Lu2Zn17 (R-3m, hexagonal axes, 57 atoms per cell, diffraction) by measurement -> unit cell volume 903.3 Å³, or 15.85 Å³ per atom
ErZn5 (P63/mmc, Z = 6, diffraction) by measurement -> unit cell volume 622 Å³, or 17.28 Å³ per atom
KZr2P3O12 (NASICON (NZP) type, R-3c, hexagonal axes, 108 atoms per cell, powder) by measurement -> unit cell volume 1567 Å³, or 14.51 Å³ per atom
BaTiSi3O9 (benitoite, P-6c2, 28 atoms per cell) by measurement -> unit cell volume 367.8 Å³, or 13.14 Å³ per atom